First-principles data

SrVNiAs$_{2}$ (space group I-4m2), substitutional Zn impurity at the Ni site (Zn$_\text{Ni}$), on 1 of 5 sublattice sites / r2SCAN / lattice parameter a: 3.981 Å / lattice parameter c: 12.69 Å / average bond length at the dopant site (4 nearest neighbors): 2.520 Å / lattice volume change on a per-atom basis: 1.778 %
SiC (space group P-6m2), -0.5% uniaxial strain along [11-20] / r²SCAN+rVV10 / lattice parameter a: 3.079 Å / lattice parameter c: 6.829 Å / ρ: 2.384 g/cm^3 / mean NN distance: 1.774 Å / shortest center-to-vertex distance in the C coordination polyhedron: 1.773 Å / first-shell C bond distance (max.): 1.777 Å; vs experiment: unstrained SiC (phase not stated): density = 3.21 g/cm³ (pore-free)
GaP / r2SCAN / lattice parameter a: 5.451 Å / ρ: 4.129 g/cm^3 / mean NN distance: 2.361 Å / min. NN distance for Ga: 2.361 Å; vs experiment: a = 5.45 Å (300 K), density = 4138 kg/m³ (zincblende, 298 K)
Sc$_{3}$Pd$_{2}$Zn$_{7}$ (space group C2/m), substitutional Pt impurity at the Pd site (Pt$_\text{Pd}$), on 1 of 6 sublattice sites / r2SCAN / lattice parameter a: 8.952 Å / unit-cell parameter b: 5.166 Å / lattice parameter c: 8.957 Å / average bond length at the dopant site (6 nearest neighbors): 2.605 Å / lattice volume change on a per-atom basis: 0.093 %
Ti$_{4}$Co$_{2}$AgIn$_{4}$ (space group P2/m) / r2SCAN / lattice parameter a: 7.237 Å / unit-cell parameter b: 3.081 Å / lattice parameter c: 8.683 Å / ρ: 7.533 g/cm^3 / mean NN distance: 2.580 Å / conventional unit-cell parameter β: 93.86 degrees
Sn$_{5}$Ge$_{2}$Si$_{5}$ (space group Pm), substitutional Al impurity at the Si site (Al$_\text{Si}$) (site 4 of 5), doped with 20% aluminum / r2SCAN / lattice parameter a: 7.354 Å / unit-cell parameter b: 4.115 Å / lattice parameter c: 10.62 Å / average bond length at the dopant site (4 nearest neighbors): 2.605 Å / lattice volume change on a per-atom basis: 1.199 %
RuCuO$_{4}$ (space group Pnc2) / r2SCAN / lattice parameter a: 4.868 Å / unit-cell parameter b: 4.396 Å / lattice parameter c: 5.641 Å
trigonal Na$_{3}$InCl$_{6}$, substitutional Br impurity at the Cl site (Br$_\text{Cl}$), on 1 of 24 sublattice sites / HSE06 / lattice parameter a: 6.976 Å / lattice parameter c: 12.57 Å / average bond length at the dopant site (4 nearest neighbors): 2.895 Å / lattice volume change on a per-atom basis: 0.802 %
Mg3ZnO4 (space group P-6m2), +3% uniaxial strain along [11-20] / r2SCAN / lattice parameter a: 3.452 Å / lattice parameter c: 8.404 Å / ρ: 3.782 g/cm^3 / mean NN distance: 2.016 Å / shortest center-to-vertex distance in the O coordination polyhedron: 2.015 Å / first-shell O bond distance (max.): 2.130 Å
Sn$_{3}$S$_{3}$Se$_{2}$Te (space group P3m1) / r²SCAN+D3(BJ) / lattice parameter a: 3.779 Å / lattice parameter c: 18.60 Å / ρ: 5.327 g/cm^3 / mean NN distance: 2.669 Å / shortest center-to-vertex distance in the Te coordination polyhedron: 2.894 Å / first-shell Te bond distance (max.): 2.894 Å
CoPd2PtTe6 (space group R-3) / r2SCAN / lattice parameter a: 6.947 Å / lattice parameter c: 16.69 Å / ρ: 8.803 g/cm^3 / mean NN distance: 2.619 Å / shortest center-to-vertex distance in the Co coordination polyhedron: 2.572 Å / first-shell Co bond distance (max.): 2.572 Å
ReNCl$_{4}$ (space group I4), under an applied pressure of 6 GPa / r²SCAN+rVV10 / lattice parameter a: 7.601 Å / lattice parameter c: 3.902 Å / ρ: 5.038 g/cm^3 / mean NN distance: 2.072 Å / shortest center-to-vertex distance in the Re coordination polyhedron: 1.671 Å / first-shell Re bond distance (max.): 1.671 Å; vs experiment: ReNCl4 (I4) at ambient pressure: a = 8.267, c = 4.051 Å (crystal structure determination)
CsK3S2 (space group P-4m2) / HSE06 / lattice parameter a: 5.406 Å / lattice parameter c: 7.642 Å / ρ: 2.337 g/cm^3 / mean NN distance: 3.289 Å
Cs$_{2}$CuCl$_{4}$ (space group Pnma) / PBE0 / lattice parameter a: 9.965 Å / unit-cell parameter b: 7.748 Å / lattice parameter c: 12.540 Å; vs experiment: a = 9.769, b = 7.607, c = 12.381 Å (diffraction, on the paper's own axes)
Ti$_{2}$ZrRuN$_{4}$ (space group P-6m2), under an applied pressure of 6 GPa / r2SCAN / lattice parameter a: 2.957 Å / lattice parameter c: 10.83 Å / ρ: 6.966 g/cm^3 / mean NN distance: 2.129 Å / shortest center-to-vertex distance in the Ru coordination polyhedron: 2.263 Å / first-shell Ru bond distance (max.): 2.263 Å
Ca$_{2}$LaInN (space group P4/mmm) / r2SCAN / lattice parameter a: 4.989 Å / lattice parameter c: 5.040 Å / ρ: 4.606 g/cm^3 / mean NN distance: 2.706 Å